DFT results

- Al₂BSb₃ (I-4m2): RPBE (remark: doubtful: the gap is so narrow that the bands may be crossed or inverted) calculated minimum direct energy gap 0.110 eV
- PtS (platinum monosulfide) (P4₂/mmc), (1 0 1) surface, t_film = 12.1 Å: DFT (PBEsol) calculated minimum direct energy gap 0.550 eV; vs lab value: bulk PtS (P42/mmc): optical gap 1.4 eV (at an unstated temperature, by diffuse reflectance)
- BaMg₂P₂ (P-3m1): mBJ calculated minimum direct energy gap 2.400 eV
- rocksalt strontium selenide: HSE06@PBE calculated minimum direct energy gap 3.717 eV; vs lab value: smallest direct gap 4.47 eV (NaCl structure, 2 K, at X)
- zincblende beryllium sulphide (F-43m), [110] axis strained uniaxially by +1%: GW (G0W0 from LDA) calculated minimum direct energy gap 7.268 eV
- MgMoN₂ (P6₃/mmc), under an applied pressure of 4 GPa: DFT (PBEsol) calculated minimum direct energy gap 1.645 eV
- GaAlN₂ (R-3m): DFT (LDA) calculated minimum direct energy gap 2.829 eV
- B₂PSb (R3m), [0001] axis strained uniaxially by +3%: PBE0@PBE calculated minimum direct energy gap 2.979 eV
- InAlP₂ (P-4m2), +0.8% biaxial strain parallel to (100): B3PW91 calculated minimum direct energy gap 2.827 eV; vs lab value: Al0.5In0.5P (alloy, F-43m): smallest direct gap 2.69 eV (film, 5 K)
- BaTe (Fm-3m), on the lattice of EuTe: DFT (PBE) calculated minimum direct energy gap 1.246 eV
- KLiTe (P4/nmm): hybrid DFT (HSE06) calculated minimum direct energy gap 3.264 eV
- CdZnTe2 (P3m1): r2SCANh calculated minimum direct energy gap 1.851 eV
- AlBN2 (R3m), +3% biaxial strain in the (0001) plane, other dimensions held: DFT (LDA) calculated minimum direct energy gap 3.795 eV
- defect chalcopyrite HgAl₂Se₄ (I-4): HSE06@PBE calculated minimum direct energy gap 2.393 eV
- rutile stannic oxide (P4₂/mnm), under an applied pressure of 3 GPa: DFT (PBEsol) calculated minimum direct energy gap 1.034 eV; vs lab value: SnO2 (tetragonal, P42/mnm) at ambient pressure: band gap 3.54 eV (300 K)
- zincblende aluminium phosphide (F-43m), +2.4% biaxial strain parallel to (001): PBE+D3 calculated minimum direct energy gap 3.002 eV; vs lab value: unstrained AlP (F-43m): smallest direct gap 3.62 eV
- BaS (barium sulphide) (Fm-3m), at the lattice parameters of PbS: HSE06@PBE calculated minimum direct energy gap 2.396 eV; vs lab value: unstrained BaS (phase not stated): smallest direct gap 3.94 eV (2 K, at X)
- Pb₂SnTiO₆ (P4mm), uniaxial ε_[110] = +2.4%, ε_⊥ = 0: DFT (PBEsol) calculated minimum direct energy gap 1.895 eV
- CsO3Br (R3m): DFT (r2SCAN) calculated minimum direct energy gap 4.479 eV
- Mg₂Si (magnesium silicide) (Fm-3m): GW (G0W0 from PBE) calculated minimum direct energy gap 2.439 eV; vs lab value: smallest direct gap 2.17 eV (roughly, at 77 K, by reflectivity)
- Li₂CN₂ (lithium carbodiimide) (I4/mmm): HSE06@PBE calculated minimum direct energy gap 4.828 eV
- InAlO₃ (R3m), -1.5% biaxial strain parallel to (0001): GW (G0W0 from PBEsol) calculated minimum direct energy gap 4.479 eV
- cubic perovskite CsCdBr3 (Pm-3m): HSE06@PBE calculated minimum direct energy gap 2.317 eV; vs lab value: CsCdBr3 (P63/mmc): optical gap 4.1 eV (experimental value quoted from earlier work)
- zincblende SiGe (F-43m), -0.8% biaxial strain parallel to (001): DFT (PBEsol) calculated minimum direct energy gap 1.641 eV
- rutile germanium oxide (P4₂/mnm), under an applied pressure of 1.5 GPa: HSE06@PBE calculated minimum direct energy gap 3.491 eV; vs lab value: GeO2 (rutile, P42/mnm) at ambient pressure: band gap 4.6 eV
- rhombohedral lanthanum aluminum oxide (R-3c), under an applied pressure of 12 GPa: SCAN calculated minimum direct energy gap 4.423 eV; vs lab value: LaAlO3 (R-3c) at ambient pressure: band gap 5.6 eV (single crystal, optical measurement)
- In₃P₂As (P3m1): GW (G0W0 from PBEsol) calculated minimum direct energy gap 0.637 eV
- K₂Pt (Fm-3m): HSE06@PBE calculated minimum direct energy gap 2.614 eV
- ScAlN₂ (P-4m2), -1.6% biaxial strain parallel to (001): PBE0 calculated minimum direct energy gap 5.063 eV
- wurtzite cadmium selenide: DFT (LDA) calculated minimum direct energy gap 0.375 eV; vs lab value: band gap 1.7 eV (hexagonal)
- (1 0 0)-oriented Li₂LuCl₅ surface (I4/m), t_film = 12.1 Å: HSE06@PBE calculated minimum direct energy gap 5.056 eV
- SiO₂ (silicon dioxide) (I4₁/amd): GW (G0W0 from PBE) calculated minimum direct energy gap 9.791 eV; vs lab value: SiO2 (P42/mnm): optical gap 8.75 eV (single crystal, 290 K, optical absorption threshold)